Formula  Space group  System  lab value  Theory  Computed minimum direct band gap [eV]
(100) LuBiO3 surface  Pnma  9.1 Å slab  -  r2SCAN+D3(BJ)  2.596
Y2O2Te (yttrium oxytelluride)  I4/mmm  ε_[100] = +0.8%, uniaxial  -  EV93  2.401
GaNbO4  F-43m  -0.75% uniaxial strain along [110]  -  HSE  6.566
SrCu2SiS4  I-42m  +1.2% isotropic strain within the (001) plane  unstrained SrCu2SiS4 (P31): smallest direct gap 3.4 eV (powder, diffuse reflectance)  r²SCAN  1.590